DFT results

As1 Ga1 In1 N1 (Cm, monoclinic), (010) surface plane, slab thickness = 7.4 Å / rev-vdW-DF2 / surface ionization energy: 4.7 eV
Cs3 Ho3 Pu1 S8 (R-3m, rhombohedral) / r²SCAN+rVV10 / electron mass (in the ab plane): 6.7 m_e
C1 Er1 F2 Ho1 (P3m1, trigonal) / r2SCAN / formation energy: -2.8 eV/atom
F6 Fe1 Pu1 (P-1, triclinic) / r²SCAN+U / site moments (Fe): 4.06 μB / site moments (Pu): -4.35 μB
O6 Ru1 Sr2 Tl1 (C2/m, monoclinic) / r2SCAN / hole mass (at 8° from the normal to the ab plane): 2.0 m_e / hole mass (along b): 2.2 m_e / hole mass (at 8° from a): 4.0 m_e
CrP (chromium(III) phosphide) (Cmcm, orthorhombic) / r2SCAN / formation energy: -0.1 eV/atom [expt.: CrP (Pnma): formation enthalpy = -124.2 kJ/mol (298.15 K, chemical vapour transport equilibria)]
As1 Hf1 Mn1 (P2₁/m, monoclinic) / r2SCAN / states at the Fermi level per eV per atom of its element (Hf 5d): 0.56 / states at the Fermi level per eV per atom of its element (Mn 3d): 0.62 / states at the Fermi level per eV per atom of its element (As 4s): 0.010 / states at the Fermi level per eV per atom of its element (As 4p): 0.069
ZnTiF₆ (zinc fluorotitanate) (Fm-3m, cubic) / r2SCAN / elastic constant (C11): 203 GPa / elastic constant (C12): 42.3 GPa / elastic constant (C44): 21.0 GPa